Simulation summary

| compound | symmetry | system | theory | remark | result | expt. |
|---|---|---|---|---|---|---|
| Si3Se5S | P4_2/m, no. 84 | gap: HSE06, wavelength: 193, period: 100, width: 30, height: 150 | r2SCAN with the gap of HSE06, with independent particles | - | thin-film refractive index (n) at λ = 193 nm 2.35; film extinction coefficient at 193 nm 1.26 | - |
| CsRb2ZnH5 | I4/mcm | - | HSE06 | - | calculated smallest direct gap 3.88 eV; calculated E_gap with SO coupling 3.87 eV | - |
| YSe3O9 | Cc | - | r²SCAN | - | absolute difference between majority- and minority-spin VBM energies 0.21 eV; width of the fully spin-polarized energy window above the CBM 3.19 eV | - |
| Hf3PN6 | Cmc21 | - | HSE06 + SOC | - | undoped Seebeck coefficient α at room temperature (scattering rate ∝ DOS) 2 μV K⁻¹; undoped Seebeck coefficient α at 600 K (scattering rate ∝ DOS) 7 μV K⁻¹; undoped Seebeck coefficient α at 900 K (scattering rate ∝ DOS) 11 μV K⁻¹ | - |
| Ca2NiIr3 | R-3m, no. 166 | - | r²SCAN | - | d ln M/d ln V 3.69; bulk modulus 158 GPa | - |
| PbInI2Cl | Cmcm | - | r2SCAN+rVV10 shifted to the HSE06 gap | - | direct absorption edge (α = 1 μm⁻¹) 2.91 eV; calculated onset energy in excess of the band gap E_g 0.17 eV; direct absorption edge (α = 10 μm⁻¹) 3.32 eV; direct absorption coefficient at 589 nm 0.00 per μm; theoretical maximum power conversion efficiency of a 0.5 μm thick solar cell from direct absorption 5.6 % | - |
| RbAgOsBr6 | C2, no. 5 | - | r2SCAN+rVV10 | - | energy above hull (E_hull) 84 meV/atom; E_coh per atom 3.00 eV/atom; D_calc 4.75 g/cc; spin-orbit-corrected formation energy per atom -0.623 eV/atom | - |
| ZnS0.25Se0.125Te0.625/ZnTe0.5625Se0.4375 heterojunction, pseudomorphic on InP(001) | - | - | HSE06 + SOC | - | CBO (ZnTe0.5625Se0.4375 − ZnS0.25Se0.125Te0.625) 0.010 eV; VBO (ZnS0.25Se0.125Te0.625 − ZnTe0.5625Se0.4375) 0.015 eV; calculated band gap of ZnS0.25Se0.125Te0.625 1.868 eV; calculated band gap of ZnTe0.5625Se0.4375 1.893 eV | - |
| SrNi5P3 | Cmcm, no. 63 | Ni–Sr antisite pair, charge: 0 | r²SCAN | ends as another defect, in which an exchanged atom lies far from the site that it was given | energy cost of swapping two nearby atoms 6.29 eV | - |
| Na4Sn2Bi5 | P2/m, no. 10 | - | r2SCAN+rVV10 | - | cell volume per atom 32.0 Å3/atom | - |
| Na2Mn(NH2)4 (010) surface | P2_1/c, no. 14 | terminated by a half-occupied layer of H over H, H, N, H, N, Na, H, Mn, N, NaH, H, N, H, H, N, H, NaH, N, Mn, H, Na, N, H, N, H, H, 2 H and H | r²SCAN | - | on-site magnetic moment μ of the outermost Mn atoms 4.01 μ_B | - |
| Ca2Ta2O7 | P21 | - | r²SCAN | - | cell volume per atom 12.8 Å3/atom | Ca2Ta2O7 (Fd-3m): volume 12.67 Å³/atom (diffraction) |
| K4Y3ThS8 | R-3m, no. 166 | - | r2SCAN+rVV10 | - | perceptual lightness L* 42; a* value -2; CIELAB yellow-blue coordinate b* -8; metric chroma C*_ab 8 | - |
| C14 HfAl2 | P6_3/mmc, no. 194 | n-type carriers | r2SCAN + SOC | The undoped crystal's own electrons and holes change the coefficient by 10 μV/K or more up to 10²¹ per cm³ at 300 K, up to 10²¹ at 600 K and up to 10²¹ at 900 K, and the second set's often at heavier doping and lower temperature too. Those values hang on the overlap, and on giving electrons and holes the same relaxation time. HSE06 gives these bands no gap | Seebeck coefficient at 600 K and a carrier concentration of 1e+18 cm⁻³ -5 μV K⁻¹; Seebeck coefficient at 600 K and a carrier concentration of 1e+20 cm⁻³ -9 μV K⁻¹; Seebeck coefficient at 600 K and a carrier concentration of 1e+21 cm⁻³ -36 μV K⁻¹ | - |
| MoBr3 | P63/mcm | - | r2SCAN+U+rVV10 | - | energy above hull (E_hull) 31 meV/atom; D_calc 4.66 g/cc | density 4.89 g/cm³ (hexagonal, 298 K) |
| Nb2VTe4 | C2/m | - | r²SCAN | - | modulus of rigidity 41.7 GPa; elastic modulus 103 GPa; transverse contraction ratio 0.24; D_calc 7.26 g/cc; bulk modulus 65.2 GPa; universal anisotropic index 0.35 | - |